Computed values

BaIn₂O₄ (Pnma, orthorhombic); r²SCAN; calculated VBM–CBM gap: 2.50 eV; vs experiment: BaIn2O4 (monoclinic, P21/c): band gap 2.8 eV (powder, diffuse reflectance)
LaGaGeO5 (Pbam); HSE06; calculated VBM–CBM gap: 4.98 eV
Sc₅Fe₄Pd (P4/mmm, tetragonal); r²SCAN; calculated VBM–CBM gap: 0.00 eV
Sc₂In₂GaN₅ (R3̄m, rhombohedral); HSE06; calculated VBM–CBM gap: 2.87 eV